Within GGA-PBE, a (110) slab of cadmium oxide (about 14 Å thick, with Mg for the outermost Cd) is found to have a theoretical band gap of 0.47 eV.
Within PBEsol with the coupling to phonons, cubic intermetallic Zr2TcAg (Fm-3m, No. 225) is found to have a Sommerfeld coefficient γ of 12.03 mJ/(mol K²).
A neutral antimony-on-gallium antisite (next to 1 N) in monoclinic Ga2Al2N3Sb (Pm, No. 6) (32-atom cell) was studied in r²SCAN, where its density of states within about 0.4 eV of the Fermi level equals 0.105 states/eV per atom.
trigonal lithium thorium nitride (Li2ThN2) (P-3, No. 147) was studied in GGA-PBEsol, where its lowest optical phonon at the zone centre (negative if imaginary) equals 22.34 cm⁻¹, its mean electronic relative permittivity equals 7.132, its long-wavelength refractive index (mean over directions) equals 2.671 and its birefringence (extraordinary less ordinary index) equals -0.399.
Within revPBE+D3(BJ), cubic cadmium sulfide (F-43m, No. 216) is found to have a volume of 25.2 Å³ per atom. In experiments on it, the volume is 24.81 Å³/atom (diffraction).
Sc2Si (P63/mmc) was studied in GGA-PBEsol, where its volume equals 18.4 Å³ per atom.
cubic intermetallic Ca2NdIn (Fm-3m, No. 225) was studied in GGA-PBE, where its density of states within about 0.2 eV of the Fermi level equals 2.392 states/eV per atom, its mean Fermi velocity equals 1.221 10⁵ m/s, its spin polarisation near the Fermi level equals 82.74 % and its largest spin moment on one atom equals 3.456 μB.
hexagonal TlGeCl3 (P6_3, No. 173) was studied in HSE, where its theoretical band gap equals 4.08 eV.